{"formula": "Ba2CaB2O6 (C2/m, 22 atoms per cell, diffraction)", "source": "experimental", "cell volume": "302.6 Å³, or 13.76 Å³ per atom"}
{"formula": "CsCl (Pm-3m, Z = 1)", "source": "experimental", "cell volume": "70.09 Å³, or 35.04 Å³ per atom"}
{"formula": "TaCl5 (C2/m, 72 atoms per cell, 193 K, diffraction)", "source": "experimental", "cell volume": "1900 Å³, or 26.38 Å³ per atom"}
{"formula": "ScGa (Cmcm, Z = 4)", "source": "experimental", "cell volume": "159.9 Å³, or 19.98 Å³ per atom"}
{"formula": "SrFe12O19 (P63/mmc, Z = 2, combustion-synthesised fine powder, ODH fuel, X-ray diffraction)", "source": "experimental", "cell volume": "695.3 Å³, or 10.86 Å³ per atom"}
{"formula": "FeSe2 (Pnnm, Z = 2, diffraction)", "source": "experimental", "cell volume": "99.46 Å³, or 16.58 Å³ per atom"}
{"formula": "C3H3ON (Pca21, Z = 8, 110 K, diffraction)", "source": "experimental", "cell volume": "615.1 Å³, or 9.61 Å³ per atom"}
{"formula": "C4H5N2Se (C2/c, 96 atoms per cell, 293 K, diffraction)", "source": "experimental", "cell volume": "1077 Å³, or 11.21 Å³ per atom"}
{"formula": "HIO3 (P212121, 20 atoms per cell, diffraction)", "source": "experimental", "cell volume": "251.8 Å³, or 12.59 Å³ per atom"}
{"formula": "KTbMo2O8 (Pbcn, Z = 4, 100 K, diffraction)", "source": "experimental", "cell volume": "735.9 Å³, or 15.33 Å³ per atom"}
{"formula": "SbSeBr3F6 (P212121, 44 atoms per cell, diffraction)", "source": "experimental", "cell volume": "987.2 Å³, or 22.44 Å³ per atom"}
{"formula": "TaCl3 (Fd-3m, 192 atoms per cell, diffraction)", "source": "experimental", "cell volume": "7904 Å³, or 41.17 Å³ per atom"}
{"formula": "ZnH10C2N2Cl4 (P212121, 76 atoms per cell, 298 K, diffraction)", "source": "experimental", "cell volume": "960.9 Å³, or 12.64 Å³ per atom"}
{"formula": "Rb3Sb2Br9 (P-3m1, Z = 1, diffraction)", "source": "experimental", "cell volume": "530.4 Å³, or 37.89 Å³ per atom"}
{"formula": "Ga6Y (Ga6Pu type, P4/nbm, 14 atoms per cell)", "source": "experimental", "cell volume": "267 Å³, or 19.07 Å³ per atom"}
{"formula": "Ca3Ir4Ge4 (I-43m, 22 atoms per cell, 293 K, powder X-ray diffraction)", "source": "experimental", "cell volume": "433.8 Å³, or 19.72 Å³ per atom"}